Simulation summary

compound; space group; expt.; method; remark; result
Zn4Pd3Rh; Pmmm, orthorhombic; -; r²SCAN; metallic, and in good metals electrons carry most of the heat; "ratio of bulk modulus to shear modulus 2.62; longitudinal speed of sound 4.98 km s⁻¹; shear-wave speed cs 2.50 km s⁻¹; Debye sound velocity vD 2.81 km s⁻¹; Debye temperature 349 K; theoretical minimum κL 0.97 W m⁻¹ K⁻¹"
m = 5 monophosphate tungsten bronze (W5O19P2); P21/c, monoclinic; W5O19P2 (P21): volume 13.65 Å³/atom (diffraction); r2SCAN+U; -; cell volume per atom 13.8 Å3/atom